Simulation summary

Crystal	Space group	Case	Theory	Remark	Result	experiment
antifluorite K2Se	Fm-3m	at 2 GPa	LDA	-	average volume per atom 31.9 A^3/atom	K2Se (Fm-3m) at ambient pressure: volume 37.69 Å³/atom (diffraction)
hexagonal Hf2 N2 Se1	No. 194	-	r2SCAN	-	electron effective mass 0.44 m_0	-
trigonal Rh1 Ru1	No. 156	lattice fixed to that of RhCu	r2SCAN	-	density of electronic states g(E) within roughly 0.2 eV on either side of the Fermi level 0.930 states/eV per atom; average vF 5.230 10⁵ m/s; directionally averaged bare plasma frequency 8.239 eV; basal-plane Drude plasma energy ħω_p 8.902 eV; bare c-axis plasma frequency ωp,c 6.723 eV; (ρλ)_avg over directions 4.791 10⁻¹⁶ Ω m²	-
Se2Br	Cm	-	r²SCAN+rVV10	-	formation energy from the elements 0.04 eV/atom	-
orthorhombic Al1 B4 Mn4	No. 71	-	r2SCAN	-	shear modulus μ 153 GPa; E 345 GPa	-
tetragonal Cu4 O8 Th1	No. 139	-	r2SCAN	-	calculated Eg^dir 0.55 eV	-
rhombohedral Ac1 Ca1 H1 N2	No. 160	-	r²SCAN+rVV10	-	average volume per atom 15.2 A^3/atom	-
cubic Li1 P1 Zn1	No. 216	-1.5% strain applied along the [111] axis	PBEsol	-	energy difference ΔE with respect to the unstrained lattice 1.658 meV/atom; uniaxial stress (+ tensile, − compressive) -2.158 GPa	-
MoNiP2	P63/mmc	-	PBEsol	-	minimum plasma energy ħω_p over all directions 3.54 eV; highest Drude plasma frequency along any direction 3.68 eV; root mean square Fermi velocity 4.86 10⁵ m/s; ρλ 19.1 10⁻¹⁶ Ω m²; best-axis resistivity scaling figure of merit ρ0 × λ 18.8 10⁻¹⁶ Ω m²; ρλ along the worst axis 19.2 10⁻¹⁶ Ω m²	-
half-Heusler LaPdBi	-	-	r2SCAN	-	volumetric mass density 9.09 g/cm3; energy above the convex hull of competing phases -95 meV/atom; cohesive energy per atom 4.54 eV/atom	-
Rb	Im-3m	at 1.5 GPa	PBE	-	average volume per atom 62.3 A^3/atom	Rb (Im-3m) at ambient pressure: volume 87.10 Å³/atom (5 K, diffraction)
orthorhombic As1 Mg1 P1 Sn1	No. 33	-	r2SCAN	-	volumetric mass density 3.92 g/cm3; energy above the convex hull of competing phases 2 meV/atom; cohesive energy per atom 3.22 eV/atom	-
NiAs-type VP	-	-	r²SCAN+rVV10, for the best-conducting or the mean polarisation	above a zero of ε1 at 0.44 eV that is too damped to count	lowest plasmon energy (best-conducting or mean polarization) 21.50 eV	-
KGaTe2	I4/mcm	-	r²SCAN+rVV10	-	calculated Eg^dir 1.17 eV	-
KYCu2O4	P4/mmm	-	r2SCAN	-	harmonic ρc_v(298 K) from r2SCAN 2.66 MJ/(m³·K)	-
rhombohedral Ag2 Cd1	No. 166	lattice fixed to that of Ag2In	PBEsol	-	density of electronic states g(E) within roughly 0.2 eV on either side of the Fermi level 0.285 states/eV per atom; directionally averaged bare plasma frequency 8.154 eV; basal-plane Drude plasma energy ħω_p 7.850 eV; bare c-axis plasma frequency ωp,c 8.729 eV; (ρλ)_avg over directions 10.10 10⁻¹⁶ Ω m²; resistivity–mean free path product in the basal plane 10.59 10⁻¹⁶ Ω m²	-
cubic Br1 Na1 O3	No. 198	-	PBEsol	-	static relative permittivity 6.4	static permittivity 5.7 (298 K, unclamped, at 1 kHz)
zinc blende ZnS	No. 216	biaxially strained by +1% in the (001) plane	Stillinger-Weber (force field)	-	energy difference ΔE with respect to the unstrained lattice 1.011 meV/atom; average in-plane stress (tensile positive) 0.811 GPa	-
monoclinic Be1 Bi1 F7 Hg2	No. 7	-	HSE06, of the electrons alone, at long wavelengths	-	Δn 0.288; index of refraction 1.657	-
Nb2C	Pnma	-0.8% uniaxial strain along [010]	PBEsol	-	length of lattice vector a 10.87 Å; lattice parameter b 3.044 Å; lattice parameter c 4.951 Å; volumetric mass density 8.020 g/cm3; average distance from each atom to its closest neighbor 2.158 Å; shortest Nb–neighbor distance in the first coordination shell 2.157 Å	unstrained Nb2C (phase not stated): density 7.8 g/cm³
cubic BSb	-	-	PBEsol	-	highest Γ-point phonon frequency of the simulation cell 623.1 cm⁻¹; νH 0.182; polycrystalline longitudinal elastic wave velocity vl 5.995 km/s; polycrystalline transverse sound velocity 3.739 km/s; Debye temperature (elastic) 468.7 K	-
InAlN2	Cm	neutral Al vacancy (site 2 of 3), 36-atom cell	PBEsol	doubtful	highest spin magnetic moment among all atomic sites 0.455 μB	-
tetragonal Hf2 N4 Ta1 Ti1	No. 119	-	PBEsol	without LO-TO splitting	highest optical phonon frequency at Γ 577 cm⁻¹	-
hexagonal Ca1 Ge2 Pd3	No. 191	-	r2SCAN	-	net magnetization 0.00 Bohr magnetons per atom	-
rhombohedral Co2 Cs2 O5	No. 160	-	r²SCAN+U	-	average volume per atom 21.3 A^3/atom	-
cubic Li1 Mg3 Pt2	No. 224	-	r²SCAN+rVV10, from the optical spectrum	-	plasma frequency ωp of the free electrons 4.47 eV	-
ThSi2-type BaGe2	I41/amd	-	PBEsol with the coupling to phonons	-	linear specific heat coefficient 5.36 mJ/(mol K²)	-
monoclinic Ba3 In2 N4	No. 15	-	r2SCAN	-	average volume per atom 20.2 A^3/atom	-
CeScSi-type GdTiGe	-	-	r2SCAN	-	shear modulus μ 57 GPa; E 141 GPa	-
tetragonal Mo2 Ta1	No. 139	-	PET-MAD-S 1.6 (machine-learned potential)	-	wavenumber of the lowest-lying optical phonon at the Brillouin zone centre (negative if imaginary) 142.4 cm⁻¹	-
fluorite-type AuGa2	-	-	RPBE	-	bulk modulus K 60 GPa	-
trigonal Ag2 Au1 Sn1	No. 156	-	PBE	-	density of electronic states g(E) within roughly 0.2 eV on either side of the Fermi level 0.288 states/eV per atom	-